First-principles data

- LuGa3 (space group #221): r2SCAN average volume per atom 18.0 Å3/atom [observed: volume = 18.11 Å³/atom (diffraction)]
- calcium carbodiimide (CaCN2) (space group #166): GW (G0W0@r2SCAN) calculated band gap 5.96 eV
- CsPbBiSe3 (space group #156), spin polarisation off: r2SCAN+rVV10 average volume per atom 32.2 Å3/atom
- NiGaF6 (space group #149): r2SCAN+U calculated smallest direct band-gap energy Eg,dir 1.70 eV